Within r²SCAN+rVV10, Cs3KAu6S5 (space group P31m) is found to have a mean Bader atomic volume of cesium of 35.8 Å3, a mean Bader atomic volume of potassium of 24.5 Å3, a mean Bader atomic volume of gold of 30.4 Å3 and a mean Bader atomic volume of sulfur of 28.9 Å3.

La2Mg4FePt (space group Amm2) was studied in r2SCAN, where its DOS at the Fermi level equals 0.50 per eV per atom.

Within rev-vdW-DF2, Sn2PtSe6 (space group C2/m, No. 12) (+2% biaxial strain in the (001) plane) is found to have a N(E) within ~0.2 eV of EF of 0.038 states/eV per atom, a strain energy Es of 3.922 meV per atom and a ⟨σ∥⟩ (tension positive) of 1.270 GPa.

Cs2Co2Mo3O12 (space group P212121, No. 19) was studied in r²SCAN+U, where its electron effective mass m* equals 23.00 mₑ.

Within r2SCAN, Ba2PdAg (space group P4/mmm, No. 123) is found to have a CIE L* of 75, a CIE 1976 a* coordinate of 0.00, a color parameter b* of -2 and a CIE 1976 a,b chroma of 2.

C6H18N2O10Te2V2 (space group P21/c) was studied in r²SCAN+U+rVV10, where its calculated min. direct gap equals 3.34 eV, its calculated Eg (with SOC) equals 3.28 eV and its calculated smallest direct gap including spin–orbit coupling (SOC) equals 3.33 eV.

When Cu2ZnSiSe4 (wurtz-stannite, Pmn21) at ambient pressure is measured, the band gap is 2.2 eV (indirect, E parallel to c, extrapolated to 0 K). Within HSE06, wurtzstannite Cu2ZnSiSe4 (at 0.5 GPa) is found to have a calculated Eg of 1.74 eV.

Within SevenNet-l3i5+D3(BJ) (machine-learned potential), a neutral Ga-on-In antisite (next to 1 Ga, 2 Se and 1 Te) in a sheet of In2Ga4Te5Se (36-atom cell, from the pure elements) is found to have a formation enthalpy of -0.16 eV.

NbPd2 (100) (space group I4/mmm, No. 139) (10.0 Å film) was studied in r2SCAN, where its N(E) within ~0.2 eV of EF equals 1.079 states/eV per atom.

Within PBEsol+DMFT, Ti5MoMn6 (001) (space group Immm, No. 71) (18.7 Å film) is found to have a largest long-lived d-shell local moment in the paramagnetic state of 1.161 μB, a largest equal-time local magnetic moment of any d shell of 2.320 μB and a quasiparticle mass enhancement of 1.593.

Experimentally, MnSb2 (Pnnm) has an ordered moment of 2.7 μB (for Mn, 4 K, powder neutron diffraction). MnSb2 (space group I4/mcm, No. 140) was studied in HSE06, where its N(E) within ~0.4 eV of EF equals 0.384 states/eV per atom, its spin polarization around the Fermi energy equals 2.27 %, its highest phonon frequency at q = 0 for the cell used in the calculation equals 191.9 cm^-1 and its maximum spin magnetic moment on a single atom equals 4.334 μB.

Within r²SCAN with HSE06 band edges, an interstitial hydrogen atom (H_{i}) in Cd4BeS5 (space group I-4, No. 82) (in the growth that favours it most) is found to have a ΔEf(q = +1) with the Fermi energy at the VBM of 0.15 eV and a ΔEf(q = -1) with the Fermi energy at the VBM of 4.23 eV.

Within r2SCAN, V6ZnGa2 (space group P-1, No. 2) is found to have a 11 component of the elastic stiffness tensor in Voigt notation of 209 GPa, a 12 component of the elastic stiffness tensor in Voigt notation of 58.4 GPa, a 13 component of the elastic stiffness tensor in Voigt notation of 62.3 GPa, a 22 component of the elastic stiffness tensor in Voigt notation of 222 GPa, a 23 component of the elastic stiffness tensor in Voigt notation of 81.2 GPa and a 33 component of the elastic stiffness tensor in Voigt notation of 262 GPa.

ScMgAgAl (space group F-43m, No. 216) was studied in r2SCAN, where its Fermi-level DOS projected onto Sc 3d orbitals (per eV per Sc atom) equals 0.70, its Fermi-level DOS projected onto Ag 4d orbitals (per eV per Ag atom) equals 0.051 and its Fermi-level DOS projected onto Al 3p orbitals (per eV per Al atom) equals 0.32.

Within r²SCAN with spin–orbit coupling, Cr3Co3B4 (space group Amm2, No. 38) is found to have a μ₀M_spin of 0.36 T.

Pd5PtSb2 (space group Pbam) was studied in r2SCAN, where its ωp equals 3.93 eV, its root-mean-square Fermi velocity equals 3.34 ×10⁵ m/s, its electrical resistivity times electron MFP equals 12.5 ×10⁻¹⁶ Ω m², its lowest free-carrier plasma energy equals 3.82 eV, its largest intraband plasma frequency equals 4.14 eV and its ρλ along the most favorable axis equals 11.1 ×10⁻¹⁶ Ω m².